3C-SiC (space group F-43m), +0.8% uniaxial strain along [110]; DFT-PBEsol; lowest optical phonon at the zone centre (negative if imaginary): 779.0 cm⁻¹
MgPdO$_2$ (space group R-3m); DFT-PBEsol; lowest optical phonon at the zone centre (negative if imaginary): -142.1 cm⁻¹
Ti2CuAl (space group P4/mmm); DFT-PBEsol; lowest optical phonon at the zone centre (negative if imaginary): 159.7 cm⁻¹; resistivity from phonons at 300 K (in the basal plane): 24.78 μΩ cm; resistivity from phonons at 300 K (along c): 43.12 μΩ cm; electron-phonon coupling constant λ: 0.343; electrons' mean free path at 300 K: 4.954 nm
alpha-Pt$_2$Si, +3% biaxial strain in the (001) plane; DFT-r2SCAN; lowest optical phonon at the zone centre (negative if imaginary): 156.7 cm⁻¹
BeZnS2 (space group P-4m2); DFT (LDA); lowest optical phonon at the zone centre (negative if imaginary): 148.7 cm⁻¹
HfZrCuAl (space group F-43m); PET-OMat-S (machine-learned potential); lowest optical phonon at the zone centre (negative if imaginary): 109.0 cm⁻¹
KSnP (space group P6$_3$mc); PET-OMAD-S+D3(BJ) (machine-learned potential); lowest optical phonon at the zone centre (negative if imaginary): 46.39 cm⁻¹
TiMoCu$_2$ (space group P-6m2); EAM (force field) (remark: doubtful: it relaxed to a cell whose proportions differ from the given one's by over 8%); lowest optical phonon at the zone centre (negative if imaginary): 70.22 cm⁻¹
CsFeTe$_2$ (space group C2/c); PET-OMat-S (machine-learned potential); lowest optical phonon at the zone centre (negative if imaginary): 31.52 cm⁻¹
ordered Sc$_{0.25}$In$_{0.75}$N (space group Pm-3m), +2.4% uniaxial strain along [111]; DFT-PBE; lowest optical phonon at the zone centre (negative if imaginary): 112.3 cm⁻¹
LaGa$_2$ (space group P6/mmm); PET-OMAD-S (machine-learned potential); lowest optical phonon at the zone centre (negative if imaginary): -40.16 cm⁻¹
WTaCuAl$_5$ (space group P4/mmm); EAM (force field); lowest optical phonon at the zone centre (negative if imaginary): 69.14 cm⁻¹
t-ZrO$_2$, +1.2% uniaxial strain along [001]; RPBE; lowest optical phonon at the zone centre (negative if imaginary): 25.74 cm⁻¹
palladinite (PdO); DFT-r2SCAN; lowest optical phonon at the zone centre (negative if imaginary): 156.8 cm⁻¹
CoCuAl$_2$ (space group Fm-3m); DFT-PBE; lowest optical phonon at the zone centre (negative if imaginary): 156.5 cm⁻¹
Hf2ZrC2N (space group P3m1); DFT-PBEsol; lowest optical phonon at the zone centre (negative if imaginary): 115.2 cm⁻¹; resistivity from phonons at 300 K (in the basal plane): 9.546 μΩ cm; resistivity from phonons at 300 K (along c): 14.40 μΩ cm; electron-phonon coupling constant λ: 0.294; electrons' mean free path at 300 K: 14.90 nm
B2 MgAg (space group Pm-3m), +1.5% biaxial strain in the (001) plane; PET-MAD-S 1.6 (machine-learned potential); lowest optical phonon at the zone centre (negative if imaginary): 198.9 cm⁻¹
TiMoN (space group R3m), on the lattice of TiMoC; DFT-PBEsol; lowest optical phonon at the zone centre (negative if imaginary): 195.0 cm⁻¹; resistivity from phonons at 300 K (in the basal plane): 30.14 μΩ cm; resistivity from phonons at 300 K (along c): 33.43 μΩ cm; electron-phonon coupling constant λ: 0.457; electrons' mean free path at 300 K: 4.033 nm
Ru$_3$Cu (space group P-6m2); DFT-PBEsol; lowest optical phonon at the zone centre (negative if imaginary): 104.8 cm⁻¹; resistivity from phonons at 300 K (in the basal plane): 8.476 μΩ cm; resistivity from phonons at 300 K (along c): 13.29 μΩ cm; electron-phonon coupling constant λ: 0.359; electrons' mean free path at 300 K: 7.431 nm
LiPtAl$_2$ (space group Fm-3m), on the lattice of LiPtGa2; DFT (LDA); lowest optical phonon at the zone centre (negative if imaginary): 188.9 cm⁻¹
RbLaO$_2$ (space group R-3m), at 2.5 GPa; DFT-PBEsol; lowest optical phonon at the zone centre (negative if imaginary): 68.93 cm⁻¹; mean lattice thermal conductivity at 300 K: 5.612 W/(m K); lattice thermal conductivity across the c axis at 300 K: 6.842 W/(m K); lattice thermal conductivity along the c axis at 300 K: 3.151 W/(m K); mean lattice thermal conductivity at 300 K with a single isotope of each element: 5.642 W/(m K)
ordered In$_{0.5}$Al$_{0.5}$P$_{0.5}$As$_{0.5}$ (space group R3m), +2% biaxial strain in the (0001) plane; DFT-PBEsol; lowest optical phonon at the zone centre (negative if imaginary): 68.19 cm⁻¹
SiO$_2$ (space group Cc), at 3 GPa; DFT-PBEsol; lowest optical phonon at the zone centre (negative if imaginary): 49.69 cm⁻¹
NbVCN (space group P3m1); DFT-r2SCAN; lowest optical phonon at the zone centre (negative if imaginary): 204.4 cm⁻¹; resistivity from phonons at 300 K (in the basal plane): 25.50 μΩ cm; resistivity from phonons at 300 K (along c): 100.5 μΩ cm; electron-phonon coupling constant λ: 0.535; electrons' mean free path at 300 K: 3.192 nm
Cd$_2$PbP$_2$ (space group P-4m2); PET-MAD-S 1.6 (machine-learned potential); lowest optical phonon at the zone centre (negative if imaginary): 46.91 cm⁻¹
TaWMoC2 (space group R3m); DFT-r2SCAN; lowest optical phonon at the zone centre (negative if imaginary): 84.02 cm⁻¹
β-Sn (space group I4$_1$/amd), at 1.5 GPa; PBE+D3(BJ); lowest optical phonon at the zone centre (negative if imaginary): 44.18 cm⁻¹
tetragonal PbTiO$_3$ (space group P4mm), at 8 GPa; DFT-PBEsol; lowest optical phonon at the zone centre (negative if imaginary): 47.73 cm⁻¹; mean lattice thermal conductivity at 300 K: 4.668 W/(m K); lattice thermal conductivity across the c axis at 300 K: 5.264 W/(m K); lattice thermal conductivity along the c axis at 300 K: 3.475 W/(m K); mean lattice thermal conductivity at 300 K with a single isotope of each element: 4.683 W/(m K); vs experiment: PbTiO3 (P4mm) at ambient pressure: thermal conductivity 5.03 W/(m K) (300 K), thermal conductivity 2 W/(m K) (single crystal)
α-Ti (space group P6$_3$/mmc), -2.4% biaxial strain in the (0001) plane; spline MEAM (force field); lowest optical phonon at the zone centre (negative if imaginary): 126.1 cm⁻¹
ZrCd$_2$Al (space group Fm-3m); DFT-PBEsol; lowest optical phonon at the zone centre (negative if imaginary): 118.5 cm⁻¹
YZnPb (space group F-43m); DFT (LDA); lowest optical phonon at the zone centre (negative if imaginary): 123.3 cm⁻¹
LaAgAl2 (space group P4/nmm); DFT-PBEsol; lowest optical phonon at the zone centre (negative if imaginary): -47.43 cm⁻¹